Within r2SCAN meta-GGA, osmium diphosphide (OsP₂) (Immm) is found to have a V/N of 15.1 Å3/atom. Measurements on OsP2 (Pnnm) find a volume of 14.64 Å³/atom (diffraction).
magnesia (MgO) (Fm-3m) (-1% biaxial strain in the (111) plane) was studied in PET-OMAD-S (machine-learned potential), where its V/N equals 9.2 Å3/atom. When unstrained MgO (Fm-3m) is measured, the volume is 9.33 Å³/atom (298 K, diffraction).
body-centered tetragonal indium metal was studied in AM05, where its V/N equals 26.0 Å3/atom. Measurements on it find a volume of 26.02 Å³/atom (diffraction).
NiAs-type cobalt monoselenide (P6₃/mmc) was studied in r2SCAN meta-GGA, where its V/N equals 15.7 Å3/atom. Experiment gives CoSe (P63/mmc) a volume of 15.12 Å³/atom (diffraction).
aluminum trifluoride (AlF₃) (P-62c) was studied in r2SCAN meta-GGA, where its V/N equals 11.5 Å3/atom. Experimentally, AlF3 (R-3c) has a volume of 10.90 Å³/atom (diffraction).
Within r2SCAN+U, Rb₂MgCoF₆ (rubidium magnesium cobalt fluoride) (P4/mmm) is found to have a V/N of 13.7 Å3/atom.
Within DFT (PBEsol), niobium diphosphide (NbP₂) (C2/m) is found to have a V/N of 15.6 Å3/atom.
the Ni-Ag-Cu compound NiAgCu₂ (P4/mmm) was studied in r2SCAN meta-GGA, where its V/N equals 12.6 Å3/atom.
Within r2SCAN meta-GGA, the Zr-Co-Sn compound Zr₃Co₄Sn (I4₁/amd) is found to have a V/N of 16.1 Å3/atom.
Within r2SCAN meta-GGA, CdN₃O₆Rb (C2) is found to have a V/N of 16.7 Å3/atom. Measurements on CdN3O6Rb (R3) find a volume of 14.11 Å³/atom (diffraction).
Within r2SCAN+D4, I₄SW (I4) is found to have a V/N of 37.8 Å3/atom.
the Cs-Rb-Au compound CsRbAu₂ (Amm2) was studied in DFT (PBE), where its V/N equals 40.1 Å3/atom.
Within r2SCAN0, KTaF6 (R-3m) is found to have a V/N of 15.4 Å3/atom.
purple plague (AuAl₂) (Fm-3m) was studied in DFT (PBE), where its V/N equals 18.8 Å3/atom. Experimentally, it has a volume of 18.00 Å³/atom (diffraction).
Within r2SCAN meta-GGA, Mg₃TiCo₄Ge₄ (magnesium titanium cobalt germanide) (Pm) is found to have a V/N of 14.5 Å3/atom.
OSeZn₂ (P-4m2) was studied in PET-OMAD-S (machine-learned potential), where its V/N equals 16.4 Å3/atom.